Calculated properties

We ran DFT-r2SCAN on Ba3Ge2N2 (P21/m, monoclinic) and found that its total e–ph coupling constant is 0.23, its percentage of the electron-phonon coupling constant λ from the three lowest branches is 7 %, its critical temperature for superconductivity is 0.00 K, its superconducting Tc from anisotropic theory is 0.00 K, its phonon-enhanced Sommerfeld coefficient is 3.9 mJ/(K² mol of formula units) and its density of states at the Fermi level for both spins is 0.19 per eV per atom.

When HfNiAu (I4mm, tetragonal) is calculated with DFT-r2SCAN, the total e–ph coupling constant is 0.22, the percentage of the electron-phonon coupling constant λ from the three lowest branches is 37 %, the critical temperature for superconductivity is 0.00 K, the superconducting Tc from anisotropic theory is 0.00 K, the phonon-enhanced Sommerfeld coefficient is 2.9 mJ/(K² mol of formula units) and the density of states at the Fermi level for both spins is 0.34 per eV per atom.

In the lab, PtBi (P63/mmc) shows an electron–phonon coupling constant of 0.5264 (single crystal, by McMillan's formula, McMillan relation from measured Tc and calorimetric Debye temperature) and a superconducting temperature of 1.21 K (B8_1). When NiAs-type PtBi is calculated with PBEsol + spin-orbit coupling, the total e–ph coupling constant is 0.52, the percentage of the electron-phonon coupling constant λ from the three lowest branches is 46 %, the critical temperature for superconductivity is 0.75 K, the superconducting Tc from anisotropic theory is 0.80 K, the McMillan T_c is 0.85 K and the Tc (Allen-Dynes) is 0.86 K.

We ran DFT-PBEsol on L10 FePt (P4/mmm, tetragonal) and found that its EPC constant λ for minority-spin electrons is 0.43 and its transport e-ph coupling strength of minority-spin electrons is 0.49.

We ran PBEsol + spin-orbit coupling on TiTe2 (R-3m, rhombohedral) and found that its total e–ph coupling constant is 0.45, its percentage of the electron-phonon coupling constant λ from the three lowest branches is 33 %, its critical temperature for superconductivity is 0.48 K, its superconducting Tc from anisotropic theory is 0.58 K, its McMillan T_c is 0.60 K and its Tc (Allen-Dynes) is 0.61 K.

We ran DFT-PBEsol on CrNiAs (P-62m, hexagonal) and found that its EPC constant λ for minority-spin electrons is 0.19 and its transport e-ph coupling strength of minority-spin electrons is 0.18.